ordered PtS0.5Se1.25Te0.25 in P3m1, biaxial ε∥ = +0.5%, (0001) plane by rVV10 => cell volume per atom 22 A^3/atom
C6H4S4 in P21/c by r2SCAN+rVV10 => cell volume per atom 13 A^3/atom [experiment: volume 13.96 Å³/atom (150 K, diffraction)]
Ni5AuZn6 in Cmmm by r2SCAN => cell volume per atom 12 A^3/atom
AuI in C2/m by PBEsol+D3(BJ) => cell volume per atom 31 A^3/atom [experiment: AuI (P42/ncm): volume 32.48 Å³/atom (diffraction)]
MgHfPtZn in P42/mmc, biaxial ε∥ = +3.6%, (001) plane by HSE06 => cell volume per atom 18 A^3/atom
Bi15Sc16NbO48 in P1 by r2SCAN => cell volume per atom 14 A^3/atom
ordered Al0.25Ga0.75Te0.75Se0.25 in Cm, biaxial ε∥ = -0.5%, (001) plane by r2SCAN+D3(BJ) => cell volume per atom 29 A^3/atom
Ba2MgInZn2Ga4 in C222 by CHGNet 0.3.0 (machine-learned potential) => cell volume per atom 25 A^3/atom
TbPdC2 in Amm2 by r2SCAN => cell volume per atom 14 A^3/atom
La5CTe4 in I4/m by r2SCAN+rVV10 => cell volume per atom 31 A^3/atom
ZnBeSe2 in I-42d by r2SCAN+rVV10 => cell volume per atom 20 A^3/atom
ordered IrSn0.5Ge0.5 in Pmma, 1:1 superlattice by PBEsol => cell volume per atom 18 A^3/atom
theta-TaN in P-6m2, biaxial ε∥ = +1.5%, (10-10) plane by PET-MAD-S 1.6 (machine-learned potential) => cell volume per atom 11 A^3/atom [experiment: unstrained TaN (P-6m2): volume 10.78 Å³/atom (diffraction)]
GaAlO3 in C2/m, random substitutional alloy by r2SCAN => cell volume per atom 10 A^3/atom
Ti2TaC in P63/mmc, 5 GPa by r2SCAN => cell volume per atom 14 A^3/atom
MgAl2B6 in P6/mmm by PBEsol => cell volume per atom 9 A^3/atom
Bi2ScAlO6 in R3 by PET-OMAD-S (machine-learned potential) => cell volume per atom 12 A^3/atom
Mg2Ag2Au3 in C2/m by r2SCAN => cell volume per atom 17 A^3/atom
Hf3Si2 in P4/mbm by MACE-MPA-0 (a learned potential that was trained on PBE), at its own relaxed structure and not DFT's => cell volume per atom 18 A^3/atom
BaLaON in Pmc21 by r2SCAN => cell volume per atom 23 A^3/atom
Ti4O5 in I4/m by GFN1-xTB (tight binding) => cell volume per atom 10 A^3/atom
ScInZnSe3 in Cmcm by TM => cell volume per atom 24 A^3/atom
tetragonal BaC2 in I4/mmm by r2SCAN0 => cell volume per atom 23 A^3/atom
La2CuAu3 in Pmm2 by r2SCAN => cell volume per atom 24 A^3/atom
ordered Ba0.5Ca0.5HfO3 in Imm2 by r2SCAN => cell volume per atom 14 A^3/atom
HfZr2Ru4Ge2Si2 in Immm by HSEsol => cell volume per atom 15 A^3/atom
YZn3GaBi4 in P3m1 by r2SCAN+rVV10 => cell volume per atom 29 A^3/atom
ordered MgSn0.5Si0.5N2 in I-42m, 20 GPa by r2SCAN-L => cell volume per atom 11 A^3/atom
ordered Ba1.5Sr0.5SnS4 in C2 by HSE06 => cell volume per atom 30 A^3/atom
Pd10Au2SeS in I4/mmm, -1% uniaxial strain along [001] by PBEsol => cell volume per atom 15 A^3/atom
InI3 in C2/c by r2SCAN+rVV10 => cell volume per atom 45 A^3/atom
Ca4PtGa12 in Im-3m by r2SCAN => cell volume per atom 19 A^3/atom